Calculated properties

Task: estimate the r2SCAN+U result for Sr2CoTeO6 in P2_1/c.
Answer: average volume per atom 13 Å³ per atom

Task: estimate the PBEsol result for Zr2VCN2 in P-3m1 (remark: doubtful).
Answer: average volume per atom 11 Å³ per atom

Q: What does PBE give for MgAu2Zn in Fm-3m?
A: The average volume per atom is 17 Å³ per atom.

Q: What does PBEsol give for TaTiC in R3m?
A: The average volume per atom is 13 Å³ per atom.

Task: estimate the r2SCAN result for Li2Si3C3 in P3m1.
Answer: average volume per atom 12 Å³ per atom

Q: What does r2SCAN+rVV10 give for Si4Se3 in R-3?
A: The average volume per atom is 24 Å³ per atom.

Task: estimate the r2SCAN result for TaNbH6As4O18 in P1.
Answer: average volume per atom 12 Å³ per atom

Task: estimate the PET-MAD-S 1.6+D3(BJ) (machine-learned potential) result for B3 ZnO.
Answer: average volume per atom 12 Å³ per atom
As measured, ZnO (P63mc) has a volume of 11.80 Å³/atom (diffraction).

Task: estimate the r2SCAN+rVV10 result for TeOF2 in P21.
Answer: average volume per atom 15 Å³ per atom
When it is measured, the volume is 15.07 Å³/atom (diffraction).

Task: estimate the r2SCAN result for CeBeN2 in I-42d.
Answer: average volume per atom 11 Å³ per atom

Task: estimate the r2SCAN+D3 result for HfNI in R-3m.
Answer: average volume per atom 21 Å³ per atom

Task: estimate the PET-MAD-S 1.6+D3(BJ) (machine-learned potential) result for CaZn2P2 in P-3m1 (at 20 GPa).
Answer: average volume per atom 15 Å³ per atom
Experimentally, CaZn2P2 (P-3m1) at ambient pressure has a volume of 19.31 Å³/atom (diffraction).

Task: estimate the r2SCAN+rVV10 result for CuCl2·2H2O in Pmna.
Answer: average volume per atom 12 Å³ per atom
When it is measured, the volume is 12.34 Å³/atom (diffraction).

Task: estimate the LDA result for rock salt BaSe.
Answer: average volume per atom 34 Å³ per atom
When BaSe (Fm-3m) is measured, the volume is 35.94 Å³/atom (diffraction).

Task: estimate the HSE06 result for Li2TaVO6 in R3.
Answer: average volume per atom 10 Å³ per atom

Q: What does PBE give for Cs2PbVI6 in P2_1/c?
A: The average volume per atom is 44 Å³ per atom.